## thallium silver copper fluoride TlAg2CuF8 (space group I-4)
r²SCAN results
m(Cu): 0.75 μ_B

## potassium plutonium hafnium telluride K4Pu3HfTe8 (space group R-3m)
r2SCAN+rVV10 results
m(Pu): 5.15 μ_B
m(Hf): 0.09 μ_B

## Fe-Zn compound FeZn2 (space group Cmcm)
r²SCAN results
m(Fe): 2.72 μ_B

## Ni-Pt compound NiPt (space group Pmmn)
r²SCAN results
m(Ni): 0.98 μ_B
m(Pt): 0.38 μ_B
lab value: Ni0.5Pt0.5 (alloy, Fm-3m): ordered moment = 0.28 μB (for Ni, magnetic diffuse neutron scattering), ordered moment = 0.17 μB (for Pt, magnetic diffuse neutron scattering)

## Nb-Ni-Ru compound NbNi4Ru (space group F-43m)
r²SCAN results
m(Nb): -0.17 μ_B
m(Ni): 0.48 μ_B
m(Ru): 0.73 μ_B

## Li4Pu3SbS8 (space group R-3m)
r²SCAN results
m(Pu): 4.72 μ_B

## Cr-Rh compound Cr5Rh (space group Cmmm)
r²SCAN results
m(Rh): 0.32 μ_B

## CoNiPt2 (space group Pmmm)
r²SCAN results
m(Co): 2.23 μ_B
m(Ni): 0.97 μ_B
m(Pt): 0.38 μ_B

## Zn3FeCr8S16 (space group R3m)
r²SCAN results
m(Fe): -3.24 μ_B

## lithium magnesium iridium oxide Li2MgIrO4 (space group P2/m)
r²SCAN results
m(Ir): 0.46 μ_B

## FeCoRh2 (space group P4/mmm)
r²SCAN results
m(Fe): 3.41 μ_B
m(Co): 2.31 μ_B
m(Rh): 1.08 μ_B

## montroseite HO2V
r2SCAN+U results
m(V): 1.53 μ_B